DFT results

PBEsol on HSE06 bands+SOC gives MgZn2S3 [I-4m2] (+2.25% shear strain between [001] and [110]) (remark: doubtful) an electron mobility at 300 K (mean over directions) of 338.6 cm²/(V s) and a hole mobility at 300 K (mean over directions) of 34.79 cm²/(V s). r2SCAN+D3(BJ) predicts that Ag2TiCl6 [R-3] has an elastic constant C13 of 17.93 GPa, an elastic constant C33 of 42.78 GPa, an elastic constant C44 of 8.78 GPa, a Poisson's ratio (Hill average) of 0.357, a longitudinal speed of sound in a polycrystal of 3.131 km/s and a transverse speed of sound in a polycrystal of 1.476 km/s. r2SCAN+U gives tetragonal Rb$_2$SrV$_4$O$_{12}$ [#125] a density of 3.23 g/cm³ and an energy above competing phases of 3 meV/atom. r2SCAN+rVV10 predicts that orthorhombic B$_5$N$_4$P [#44] has a theoretical smallest direct gap of 0.696 eV. DFT-r2SCAN gives orthorhombic Sr$_3$TeO$_4$I$_2$ [#38] an energy above hull of 0.0 meV/atom, a cohesive energy of 4.48 eV/atom, a density of 5.04 g/cm³ and a formation energy with spin-orbit coupling of -2.319 eV/atom. r2SCAN shifted to the HSE06 gap predicts that BaCoOS [Cmcm] has a refractive index at long wavelengths of 2.22, an electronic permittivity of 4.92, a refractive index at 589 nm of 2.32, a birefringence at long wavelengths of 0.106, a birefringence at 589 nm of 0.127 and a Abbe number of 14. DFT-r2SCAN gives a (1 1 0)-oriented tetragonal Ca$_5$PdAu$_4$ surface [#123] (7.5-Å-thick slab) a surface energy of 0.72 J/m². DFT-r2SCAN gives monoclinic Li$_6$PS$_5$I a bulk over shear modulus of 1.95, a longitudinal sound speed of 4.61 km/s, a transverse sound speed of 2.54 km/s, a mean sound speed of 2.83 km/s, a Debye temperature of 310 K and a minimum lattice thermal conductivity of 0.73 W/(m K). DFT-r2SCAN gives tetragonal Sr$_2$NiPd$_4$As$_3$ [#115] a field gradient Vzz (Sr) of -0.50 ×10²¹ V/m², a field gradient's asymmetry (Sr) of 0.87, a quadrupole coupling size (Sr) of 3.72 MHz, a highest NQR line (Sr) of 0.581 MHz, a field gradient Vzz (Ni) of -3.89 ×10²¹ V/m² and a field gradient's asymmetry (Ni) of 0.00. rSCAN gives HfMoZrCN2 [Cmcm] (at 8 GPa) a density of states within about 0.4 eV of the Fermi level of 0.514 states/eV per atom. r2SCAN+rVV10 predicts that LaTeI [Pmmn] has an electrons per atom (filled shells, La 5d) of 1.8, an electrons per atom (filled shells, La 4f) of 0.2, a band centre from the valence band top (filled shells, La 4f) of -0.79 eV, an electrons per atom (filled shells, Te 5s) of 1.7, a band centre from the valence band top (filled shells, Te 5s) of -9.55 eV and an electrons per atom (filled shells, Te 5p) of 4.6. r2SCAN+U+rVV10 gives monoclinic CsTl$_2$TiBr$_6$ [#12] a net magnetic moment of 0.00 μB per atom. r2SCAN+rVV10 predicts that rhombohedral ZrNBr [#166] has a mean on site force constant (Zr) of 302 N/m, a mean on site force constant (N) of 253 N/m and a mean on site force constant (Br) of 83 N/m. Experiment gives BiNbO4 (Pnna) a = 5.683, b = 11.717, c = 4.985 Å (diffraction, on the paper's own axes). DFT-PBE gives BiNbO4 [Pnna] a lattice constant a of 5.806 Å, a lattice constant b of 11.807 Å and a lattice constant c of 5.076 Å. DFT-r2SCAN gives tetragonal SrZn$_{11}$ [#141] a unscreened plasma energy of free electrons of 4.21 eV, a least unscreened plasma energy over polarisations of 3.88 eV, a lowest plasmon of 11.70 eV, a plasmonic quality −ε1/ε2 at 633 nm of 0.38, a sunlight absorbed by an opaque piece of 29 % and a daylight through a 10 nm film of 9 %. DFT-r2SCAN predicts that tetragonal Sc$_5$CN$_4$ [#87] has a shear modulus of 139 GPa, a Young's modulus of 338 GPa, a Poisson ratio of 0.22, a density of 4.17 g/cm³, a hydrostatic bulk modulus of 201 GPa and a universal anisotropy index of 0.01. PET-OMat-S (machine-learned potential) predicts that Nb3V3Fe2 [Fmmm] (Fmmm order with 50% unlike pairs) has a volume of 14.5 Å³ per atom. DFT-r2SCAN predicts that cubic TiW$_3$ [#225] (calculated at 600 K) (remark: metallic, and in good metals electrons carry most of the heat; by r2SCAN, their part is 97 W/(m K) at 300 K; the lattice part leaves out scattering by electrons, so may be too high) has a lattice thermal conductivity of 32 W/(m K), an isotopically pure lattice thermal conductivity of 32 W/(m K), a lattice thermal conductivity in 100 nm grains of 17 W/(m K), a lattice thermal diffusivity of 12 mm²/s, an isochoric heat capacity of 2.58 MJ/(m³ K) and a heat capacity weighted anharmonic linewidth percent of frequency of 0.35. DFT-r2SCAN gives monoclinic ScAlO$_3$ [#11] a nearest neighbours (Al–O) of 1.76 Å and a nearest neighbours (Sc–O) of 2.04 Å. DFT-r2SCAN predicts that monoclinic CuZnScTe$_3$ [#12] (element: Cu) has a lowest frequency by r2SCAN among the optical phonons at the zone's centre and the waves that double the cell of 19 cm⁻¹. AM05 predicts that a (1 0 0)-oriented orthorhombic W$_2$TiVO$_8$ surface [#44] (10.1-Å-thick slab) has a work function of 4.11 eV. r2SCAN+U gives Fe5W(PO4)6 [P1] an electron density of states mass of 14 m_e, an effective density of conduction states at 300 K of 1.3e+21 per cm³, a distance to the next conduction band of its spin of 0.00 eV, a distance to the conduction bottom of the other spin of 0.21 eV, a hole density of states mass of 16 m_e and an effective density of valence states at 300 K of 1.6e+21 per cm³. r2SCAN+U gives monoclinic Ni$_3$O$_4$ [#12] a states at the Fermi level of 0.033 per eV per atom. r2SCAN+U+rVV10 predicts that RbCdVCl6 [C2] has a hole mass (at 4° from a) of 8.0 m_e, a hole mass (along b) of 31 m_e and a hole mass (at 4° from the normal to the ab plane) of 36 m_e. DFT-r2SCAN predicts that trigonal CaBi$_2$O$_6$ [#162] (calculated at 300 K) has a lattice thermal conductivity (a) of 8.2 W/(m K), a lattice thermal conductivity (b) of 8.2 W/(m K) and a lattice thermal conductivity (c) of 3.8 W/(m K). PET-MAD-S 1.6+D3(BJ) (machine-learned potential) gives orthorhombic BaZnOTe [#63] a volume of 22.9 Å³ per atom. DFT-HSE06 gives K3Gd(PO4)2 [P21/m] a theoretical least direct gap of 6.88 eV. HSE06+BSE predicts that HfZrO$_4$ [#119] ((001) biaxial strain, ε = +1.5%) has a binding energy of the lowest direct exciton of 0.570 eV, an energy of the lowest bright exciton of 5.217 eV and a refractive index at 589 nm with excitons of 2.119. DFT-r2SCAN gives tetragonal VNi$_2$Al [#123] ((001) biaxial strain, ε = +1%) a strain normal to the (001) plane of -1.439 %. DFT-r2SCAN gives delafossite CuGaO2 [R-3m] a thermal pressure at 300 K (a) of 3.4 MPa/K, a thermal pressure at 300 K (b) of 3.4 MPa/K and a thermal pressure at 300 K (c) of 3.2 MPa/K. r2SCAN+rVV10 predicts that orthorhombic Ba$_3$NbP$_3$O [#62] has a theoretical least direct gap of 1.38 eV. r2SCAN+SOC predicts that monoclinic Li$_3$Al$_2$CrO$_6$ [#12] has an orbital moments (spins along [1 0 −0.02], Cr) of -0.021 μB.